Calculated properties

- Cs1 Na2 Nb1 O4 [I-42m]: DD-RSH-CAM calculated energy gap 7.59 eV
- Ga1 Ir2 Mg1 [P4/mmm], -1.5% biaxial strain parallel to (100): DFT-HSE06 calculated energy gap 0.00 eV
- KTaSe2 [P63/mmc]: DFT (LDA) calculated energy gap 0.69 eV
- C₁₀H₁₀F₆IN₂P [C2/m]: DSH+SOC calculated energy gap 6.84 eV
- USn2Se4 [Pbam]: DFT-HSE06 calculated energy gap 1.57 eV
- Cu3 F4 H8 N2 O12 P4 [P2₁/c]: DFT-HSE06 calculated energy gap 4.16 eV
- La1 Nb1 O4 [I4₁/amd]: DFT-HSE06 calculated energy gap 5.74 eV; vs experiment: La1 Nb1 O4 (monoclinic fergusonite, C2/c): band gap 4.35 eV (powder, UV-vis diffuse reflectance)
- double perovskite Ca2MnReO6 [P21/c]: DFT-HSE06 calculated energy gap 1.40 eV
- B2 Mo3 [P4/mbm]: DFT-r2SCAN calculated energy gap 0.00 eV
- F1 Mn1 Se1 [P3m1]: r²SCAN+rVV10 calculated energy gap 0.00 eV
- Cl8 Cs2 Zr1 [C2/m]: DFT-HSE06 calculated energy gap 4.11 eV
- Bi1 Br3 [C2/m], +0.5% biaxial strain parallel to (001): HISS calculated energy gap 3.74 eV
- Li1 O2 Yb1 [I4₁/amd]: DFT-HSE06 calculated energy gap 4.80 eV
- Ca1 Nd2 Po4 [P2/m]: r²SCAN+rVV10 (remark: 4f levels left out) calculated energy gap 0.56 eV
- Cu3 O4 Ra1 [Cmmm]: DFT-HSE06 calculated energy gap 2.78 eV
- K2BaZn2Se4 [C2/m]: DFT-HSE06 calculated energy gap 2.53 eV
- Ca1 Co2 P2 [I4/mmm]: DFT-r2SCAN calculated energy gap 0.00 eV
- Rb2 Se2 Te1 [Imm2]: DFT-HSE06 calculated energy gap 1.17 eV
- Ni2Te3Se [C2/m]: DFT-HSE06 calculated energy gap 0.00 eV
- As2 Te5 [C2/m]: HSE06+D3(BJ) calculated energy gap 0.00 eV
- P2 S7 Sc1 Tl1 [C2]: DFT-HSE06 calculated energy gap 2.91 eV
- Al2 B2 Mn3 [Cmmm], spin-restricted: HISS calculated energy gap 0.00 eV
- Ga2BAs2Sb [P3m1]: DFT-PBEsol calculated energy gap 0.00 eV
- In1 Sb1: DFT (LDA) calculated energy gap 0.00 eV; vs experiment: band gap 0.18 eV (sphalerite, at Γ)
- CHN₅O₃ [Cc]: HSE06+D3 calculated energy gap 4.85 eV
- ordered Hf₀.₇₅Ti₀.₂₅C [Pmmm]: DFT-PBEsol calculated energy gap 0.00 eV
- B3 In1 N1 P3 [Pm]: HSE12 calculated energy gap 0.00 eV
- Tl3VSe4 [I-43m]: DD-r²SCANH with spin-orbit coupling calculated energy gap 2.37 eV
- ScZn3InO6 [R3m]: DFT-PBEsol calculated energy gap 1.32 eV
- Sr2BiScO6 [P21/c]: G0W0 with spin-orbit coupling calculated energy gap 4.32 eV
- Se4 Zr3 [C2/m]: DFT-HSE06 calculated energy gap 0.00 eV
- (100)-oriented Au1 Rh2 Zr2 surface [P4/mbm], 7.3 Å slab: optB86b-vdW calculated energy gap 0.00 eV